gold(V) fluoride [C2/c] by r2SCAN+rVV10 -> volume 13.6 Å³/atom; vs lab value: AuF5 (Pnma): volume 14.22 Å³/atom (diffraction)
amorphous aluminum yttrium silicon oxide (Al0.68Y0.25Si0.07O1.535) by r2SCAN (remark: a learned potential made the glass) -> static dielectric constant 11.105
Sr2MnRh4As3 [P-4m2] by r2SCAN -> bulk modulus 120 GPa
Na2Be2Ni7ScAl12O36 [Pm] by r2SCAN (remark: the magnetic order is undecided) -> largest atomic moment 1.98 μB, magnetisation 0.06 T, lead of parallel spins over the best other order 0.0 meV per magnetic atom
Ba2Zr7O16 [R-3], Al_Zr, 18f (0.0, 0.37, 0.88) by r2SCAN with HSE06 band edges (remark: further charges may be stable) -> unpaired electrons (charge 0) 1, unpaired electrons (charge -1) 0.00
CaMgP [I4/mmm], neutral Vac_Ca, 30-site supercell, all Δμ = 0 relative to the elemental phases by PBEsol -> formation energy 2.68 eV
Li3Ag2Ge3 [Pn-3m], p-type carriers by HSE06 with spin–orbit coupling -> Seebeck coefficient at 900 K (doping 1e+18 per cm³) -17 μV/K, Seebeck coefficient at 900 K (doping 1e+19 per cm³) -17 μV/K, Seebeck coefficient at 900 K (doping 1e+20 per cm³) -15 μV/K, Seebeck coefficient at 900 K (doping 1e+21 per cm³) 8 μV/K
Sc5Se2 [C2/c] by r2SCAN -> shear modulus 26 GPa, Young's modulus 69 GPa
TaRu2Ge [Fm-3m] by HSE06 -> density of states within about 0.2 eV of the Fermi level 0.967 states/eV per atom, mean Fermi velocity 2.663 10⁵ m/s
Rb4Ba2SnSb4 [Cc], 119Sn Mössbauer spectrum by r2SCAN+rVV10 -> isomer shift against CaSnO3 or SnO2 (Sn) 1.81 mm/s, quadrupole splitting (Sn) 0.28 mm/s, field gradient Vzz (Sn) -3.05 ×10²¹ V/m², field gradient's asymmetry (Sn) 0.87
HfZr2IrAu2In3 [Amm2] by r2SCAN -> field gradient Vzz (Hf) -6.60 ×10²¹ V/m², quadrupole coupling size (Hf) 538 MHz, highest NQR line (Hf) 112 MHz, field gradient Vzz (Zr) -3.03 ×10²¹ V/m²
TlDySe2 [R-3m] by r2SCAN+rVV10 -> mean electron effective mass 0.71 m_e